First-principles data

1. NbIrCo2 (P4/mmm): r²SCAN D(E) averaged from about 0.2 eV below to about 0.2 eV above E_F 0.651 states/eV per atom, ⟨v_F⟩ 3.587 10⁵ m/s
2. blue gold (In2Au): r²SCAN D(E) averaged from about 0.2 eV below to about 0.2 eV above E_F 0.335 states/eV per atom, ⟨v_F⟩ 11.89 10⁵ m/s, direction-averaged ω_p 7.567 eV, direction-averaged ρλ 11.08 10⁻¹⁶ Ω m²
3. Pt (Fm-3m), +2.4% biaxial strain in the (001) plane, other dimensions held: GGA-PBEsol D(E) averaged from about 0.2 eV below to about 0.2 eV above E_F 1.892 states/eV per atom, ⟨v_F⟩ 4.076 10⁵ m/s, direction-averaged ω_p 8.438 eV, ħω_p,ab 8.431 eV, c-axis unscreened plasma energy 8.451 eV, direction-averaged ρλ 3.605 10⁻¹⁶ Ω m²; vs experimental value: unstrained Pt (Fm-3m): plasma energy = 5.15 eV (Drude fit by eye to infrared optical constants); unstrained Pt (fcc, Fm-3m): plasma energy = 5.15 eV (optical)
4. Sn2Ge (Fm-3m): GGA-PBEsol D(E) averaged from about 0.2 eV below to about 0.2 eV above E_F 0.397 states/eV per atom, ⟨v_F⟩ 9.580 10⁵ m/s